DFT results

- SrLaMnTiO6 in P1, No. 1: r2SCAN+U C24 14.6 GPa, C25 2.5 GPa, C26 21.2 GPa, C34 2.8 GPa, C35 16.9 GPa, C36 -2.1 GPa
- CaZnIn3 in I4mm: r²SCAN C11 81.4 GPa, C12 35.2 GPa, C13 26.4 GPa, C33 116 GPa, C44 28.1 GPa, C66 23.2 GPa
- As2Se2S in R-3m, No. 166: r2SCAN+rVV10 C11 129 GPa, C12 28.3 GPa, C13 18.1 GPa, C33 41.0 GPa, C44 15.8 GPa, C14 -7.6 GPa
- Ti2V(PO4)3 in R-3c, No. 167: r2SCAN+U C11 247 GPa, C12 115 GPa, C13 97.2 GPa, C33 198 GPa, C44 71.3 GPa, C14 -1.8 GPa
- Y2AgSb4 in P-4m2, No. 115: r2SCAN+rVV10 C11 113 GPa, C12 62.5 GPa, C13 52.5 GPa, C33 83.7 GPa, C44 30.3 GPa, C66 48.7 GPa
- Zr3RhC in Cmcm, No. 63: r²SCAN C11 245 GPa, C12 126 GPa, C13 106 GPa, C22 224 GPa, C23 118 GPa, C33 244 GPa
- Sc3Zr2Al in Cmmm, No. 65: r²SCAN C11 103 GPa, C12 62.8 GPa, C13 54.9 GPa, C22 112 GPa, C23 50.5 GPa, C33 115 GPa
- LiI (lithium iodide) in Fm-3m, No. 225: r2SCAN+rVV10 C11 40.8 GPa, C12 13.6 GPa, C44 16.4 GPa; vs experiment: C11 28.5 GPa (300 K), C12 14 GPa (rock salt, single crystal), C44 13.5 GPa (300 K)
- V5Ru2 in C2/m, No. 12: r²SCAN C46 -1.5 GPa
- Y2Co3IrP4 in P-4m2, No. 115: r²SCAN C11 276 GPa, C12 97.5 GPa, C13 120 GPa, C33 329 GPa, C44 106 GPa, C66 86.1 GPa
- Ta4VGe3 in I4/mcm, No. 140: r²SCAN C11 376 GPa, C12 141 GPa, C13 105 GPa, C33 368 GPa, C44 90.5 GPa, C66 124 GPa
- Rb2Li2ZrTe4 in C222, No. 21: r2SCAN+rVV10 C44 7.2 GPa, C55 9.4 GPa, C66 7.9 GPa
- Bi3Se4Br in C2/m, No. 12: r2SCAN+rVV10 C44 9.6 GPa, C55 15.7 GPa, C66 17.3 GPa, C15 -6.6 GPa, C25 -1.6 GPa, C35 -3.5 GPa
- Ca2PdSi in P21/m, No. 11: r²SCAN C46 0.3 GPa
- Ba2SrB2S6 in C2/m, No. 12: r2SCAN+rVV10 C44 6.8 GPa, C55 21.4 GPa, C66 19.3 GPa, C15 13.5 GPa, C25 -3.1 GPa, C35 -4.0 GPa
- ScGa in Cmmm, No. 65: r²SCAN C11 137 GPa, C12 70.2 GPa, C13 49.9 GPa, C22 118 GPa, C23 71.8 GPa, C33 124 GPa